Calculated properties

Crystal; Space group; Functional; Result; expt.
Sr2PdGe2; C2/m; r2SCAN; "shear modulus 25.6 GPa; Young's modulus 65.7 GPa; Poisson ratio 0.28; density 5.47 g/cm³; hydrostatic bulk modulus 48.3 GPa; universal anisotropy index 0.36"; -
BaGa2Si4; Cmc21; r2SCAN; "shear modulus 60 GPa; Young's modulus 141 GPa"; -
shandite Ni3Pb2S2; -; r2SCAN; "shear modulus 27.4 GPa; Young's modulus 72.6 GPa; Poisson ratio 0.32; density 8.73 g/cm³; hydrostatic bulk modulus 68.6 GPa; universal anisotropy index 0.42"; density = 8.867 g/cm³ (β, shandite, X-ray)
CuSc5S8; F-43m; r2SCAN; "shear modulus 27.9 GPa; Young's modulus 75.1 GPa; Poisson ratio 0.34; density 3.06 g/cm³; hydrostatic bulk modulus 79.6 GPa; universal anisotropy index 0.38"; -
Y2Pd4Pt2B; P4/mmm; r2SCAN; "shear modulus 37.6 GPa; Young's modulus 104 GPa; Poisson ratio 0.39; density 11.3 g/cm³; hydrostatic bulk modulus 155 GPa; universal anisotropy index 1.1"; -
LaTiGe3; P63/mmc; r2SCAN; "shear modulus 68 GPa; Young's modulus 164 GPa"; -
BaCu2(PO4)2; P-1; r2SCAN; "shear modulus 38.3 GPa; Young's modulus 96.3 GPa; Poisson ratio 0.26; density 4.68 g/cm³; hydrostatic bulk modulus 55.2 GPa; universal anisotropy index 1.5"; -
La4Ir2F; Fd-3m; r2SCAN; "shear modulus 20.0 GPa; Young's modulus 53.3 GPa; Poisson ratio 0.33; density 7.87 g/cm³; hydrostatic bulk modulus 53.2 GPa; universal anisotropy index 0.03"; -
K3Ni2O4; P2_1/m; r2SCAN+U; "shear modulus 20.5 GPa; Young's modulus 54.0 GPa; Poisson ratio 0.31; density 3.45 g/cm³; hydrostatic bulk modulus 47.5 GPa; universal anisotropy index 2.4"; -
Ca2CuGa; Pmc2_1; r2SCAN+rVV10; "shear modulus 19 GPa; Young's modulus 50 GPa"; -
Ba6N3H2Br; C2/m; r2SCAN; "shear modulus 17 GPa; Young's modulus 44 GPa"; -
HfTa2C3; Immm; r2SCAN; "shear modulus 225 GPa; Young's modulus 542 GPa"; -
SrY2O4 (strontium yttrium oxide); Fd-3m; r2SCAN; "shear modulus 41.1 GPa; Young's modulus 110 GPa; Poisson ratio 0.34; density 4.68 g/cm³; hydrostatic bulk modulus 116 GPa; universal anisotropy index 0.87"; "SrY2O4 (CaFe2O4 type, orthorhombic, Pnma): Young's modulus = 162 GPa (ceramic, 298 K, about 99% dense, ultrasonic pulse-echo); SrY2O4 (Pnma): shear modulus = 64 GPa (polycrystal, 99% dense, ultrasonic pulse-echo), density = 5.28 g/cm³ (polycrystal, 298 K, 98.8% dense, geometric measurement)"
MnRh4Ga5; P4/mmm; r2SCAN; "shear modulus 66.7 GPa; Young's modulus 177 GPa; Poisson ratio 0.33; density 9.92 g/cm³; hydrostatic bulk modulus 169 GPa; universal anisotropy index 0.65"; -
SrLa3Al8; P3m1; r2SCAN; "shear modulus 40.6 GPa; Young's modulus 101 GPa; Poisson ratio 0.24; density 4.39 g/cm³; hydrostatic bulk modulus 64.4 GPa; universal anisotropy index 0.19"; -
Ca2La4Bi3N2; I4/mmm; r2SCAN+rVV10; "shear modulus 29.6 GPa; Young's modulus 75.8 GPa; Poisson ratio 0.28; density 6.68 g/cm³; hydrostatic bulk modulus 57.8 GPa; universal anisotropy index 0.24"; -
BiSb3O9; P21/m; r2SCAN+rVV10; "shear modulus 85 GPa; Young's modulus 214 GPa"; -
NaVOF4·H2O; Pna21; r2SCAN; "shear modulus 10.8 GPa; Young's modulus 27.6 GPa; Poisson ratio 0.28; density 2.67 g/cm³; hydrostatic bulk modulus 19.6 GPa; universal anisotropy index 0.28"; -
Ti2TaRh; P4/mmm; r2SCAN; "shear modulus 71.5 GPa; Young's modulus 189 GPa; Poisson ratio 0.32; density 9.85 g/cm³; hydrostatic bulk modulus 179 GPa; universal anisotropy index 0.43"; -
CaY2PtO6; P2_1/c; r2SCAN; "shear modulus 58.1 GPa; Young's modulus 154 GPa; Poisson ratio 0.33; density 6.68 g/cm³; hydrostatic bulk modulus 146 GPa; universal anisotropy index 0.70"; -
HoCo12B6; R-3m; r2SCAN; "shear modulus 117 GPa; Young's modulus 297 GPa; Poisson ratio 0.27; density 8.43 g/cm³; hydrostatic bulk modulus 218 GPa; universal anisotropy index 0.27"; -
Al5As2PSe3; Pmm2; r2SCAN; "shear modulus 31.6 GPa; Young's modulus 79.4 GPa; Poisson ratio 0.26; density 3.54 g/cm³; hydrostatic bulk modulus 54.2 GPa; universal anisotropy index 0.96"; -
FeTiO3 (iron(II) titanate); Cc; r2SCAN+U; "shear modulus 73 GPa; Young's modulus 192 GPa"; -
ZnCo3O7; R-3; r2SCAN+U; "shear modulus 46.5 GPa; Young's modulus 124 GPa; Poisson ratio 0.33; density 5.27 g/cm³; hydrostatic bulk modulus 105 GPa; universal anisotropy index 6.6"; -